Simulation summary

| Formula | Symmetry | Case | Method | Result | experiment |
|---|---|---|---|---|---|
| InCsO<sub>2</sub> | I-42d, #122 | - | r2SCAN+rVV10 | ΔE<sub>f</sub> -1.73 eV per atom | - |
| BaHfB<sub>2</sub>O<sub>6</sub> | R-3m, #166 | - | GGA-PBE | ΔE<sub>f</sub> -2.95 eV per atom | - |
| GaZnRh<sub>4</sub>Co<sub>2</sub> | R-3m, #166 | double counting: fixed, kelvin: 600 | PBEsol+DMFT at 600 K with a fixed double counting | share of the density of states projected onto magnetic ions at the poorer gap edge in dynamical mean-field theory (0 if there is no gap or a wide band sets it) 0.0 %; DMFT average long-lived local moment per Co atom 1.9 μB | - |
| AgBiTe<sub>2</sub> (silver bismuth telluride) | P-3m1, #164 | - | r2SCAN+rVV10 | volume per atom 29.5 Å^3/atom | - |
| NaCdBr3 | R-3 | - | HSE | calculated smallest valence-to-conduction band separation at the same k-point 4.33 eV | - |
| PtCa<sub>2</sub>H<sub>4</sub> | I4/mmm, #139 | - | r²SCAN | crystal density 5.48 g cm⁻³; energy relative to the most stable decomposition products 0 meV atom⁻¹ | - |
| NiLaO<sub>3</sub> | R-3c, #167 | double counting: following, kelvin: 600 | PBEsol+DMFT at 600 K with no U on the anions | share of the density of states projected onto magnetic ions at the poorer gap edge in dynamical mean-field theory (0 if there is no gap or a wide band sets it) 20 % | - |
| Zn3Ni4O8 | R-3m | - | r2SCAN+U | ΔE<sub>f</sub> -1.30 eV per atom | - |
| BaK | P-3m1, #164 | - | r²SCAN | volume per atom 71.7 Å^3/atom | - |
| CsTl4Cl5 | I4/m | - | GGA-PBE | volume per atom 36.7 Å^3/atom | - |
| Be<sub>2</sub>TaTiB<sub>2</sub> | P6<sub>3</sub>/mmc, #194 | - | r²SCAN | ΔE<sub>f</sub> -0.67 eV per atom | - |
| Li2MgSnSe4 | Pc | gap: HSE06, wavelength: 589, thickness: 500 | r2SCAN+rVV10 | calculated Kane energy E<sub>P</sub> of the lowest direct interband transition 4.23 eV | - |
| TiTcO4 | P21/c | - | r2SCAN+U | crystal density 5.39 g cm⁻³; energy relative to the most stable decomposition products 5 meV atom⁻¹ | - |
| hcp thallium | - | - | GGA-PBE | volume per atom 31.6 Å^3/atom | volume 28.57 Å³/atom (297 K, diffraction) |
| NaMo2P4H | P21/m | - | r2SCAN+rVV10 | wavenumber of the lowest optical phonon at the Γ point 69 1/cm; top of the phonon spectrum at Γ with the LO–TO correction applied 2079 1/cm | - |
| zinc blende beryllium selenide | F-43m, #216 | - | PET-OMAD-S (machine-learned potential) | isotropic shear modulus μ (Hill approximation) 51.22 GPa; E<sub>VRH</sub> 125.4 GPa; elastic stiffness coefficient c<sub>11</sub> 123.9 GPa; elastic stiffness coefficient c<sub>12</sub> 51.58 GPa; elastic stiffness coefficient c<sub>44</sub> 64.70 GPa; maximum zone-centre phonon frequency ω<sub>max</sub> of the modelled cell 601.2 1/cm | - |
| CaC2-type yttrium dicarbide | - | - | GGA-PBE | volume per atom 13.9 Å^3/atom | volume 13.95 Å³/atom (diffraction) |
| B2 AlSc | - | - | AM05 | DOS near E<sub>F</sub> (about ±0.2 eV) 0.402 states/eV per atom; mean Fermi speed 4.590 10⁵ m/s | - |
| NiFeTi<sub>2</sub> | Fm-3m, #225 | - | GGA-PBE | crystal density 6.58 g cm⁻³; energy relative to the most stable decomposition products 52 meV atom⁻¹; cohesive energy 5.42 eV per atom; DOS at E<sub>F</sub> 1.10 per eV per atom | - |
| Ni2Si | Pnma | (013) surface, no spin | r²SCAN | work function Φ 5.10 eV | Ni2Si (Pnma): work function 4.94 eV |
| cubic TiSnO3 | Pm-3m | - | GGA-PBE | ΔE<sub>f</sub> -2.18 eV per atom | - |
| Cu<sub>2</sub>BeS<sub>2</sub> | I4/mmm, #139 | - | PET-OMat-S (machine-learned potential) | ΔE<sub>f</sub> 0.26 eV per atom | - |
| NaSbI4 | C2/m | - | r²SCAN | electron effective mass averaged in the layer plane from r2SCAN 0.32 m_e | - |
| AlSb (aluminum antimonide) | - | under +3.6% shear between [001] and [110] | GGA-PBE | effective mass of electrons 0.16 m_e | unstrained AlSb (F-43m): electron mass 0.3 m_e (optical) |
| B11 AgZr | - | - | r²SCAN | ΔE<sub>f</sub> -0.13 eV per atom | - |
| PbCd2I3Cl3 | R3 | - | r2SCAN+rVV10 | ΔE<sub>f</sub> -0.95 eV per atom | - |
| Ba2Cu2ThS5 | C2/m | - | r²SCAN | calculated smallest valence-to-conduction band separation at the same k-point 1.25 eV | - |
| Sc<sub>2</sub>(CN<sub>2</sub>)<sub>3</sub> (scandium carbodiimide) | C2/m, #12 | - | r2SCAN+rVV10 | calculated smallest valence-to-conduction band separation at the same k-point 3.29 eV | - |
| Pt4Be3 | I4/mmm | - | r²SCAN | crystal density 16.09 g cm⁻³; energy relative to the most stable decomposition products 10 meV atom⁻¹; cohesive energy 5.59 eV per atom; DOS at E<sub>F</sub> 0.23 per eV per atom | - |
| CuAu I | - | at a pressure of 6 GPa | GGA-PBEsol | DOS near E<sub>F</sub> (about ±0.2 eV) 0.301 states/eV per atom; mean Fermi speed 10.65 10⁵ m/s; isotropic shear modulus μ (Hill approximation) 43.44 GPa; E<sub>VRH</sub> 121.6 GPa; elastic stiffness coefficient c<sub>11</sub> 246.1 GPa; elastic stiffness coefficient c<sub>12</sub> 176.1 GPa | CuAu (fcc, Fm-3m) at ambient pressure: Young's modulus 102.97 GPa (polycrystal) |
| Ca2MgIr2 | C2/c | - | r²SCAN | magnetic moment 0.10 μB/atom | - |
| ordered Mg<sub>0.5</sub>Hg<sub>0.5</sub>S | P-4m2, #115 | (001) biaxial strain, ε = -1% | r²SCAN | effective mass of electrons 0.18 m_e | - |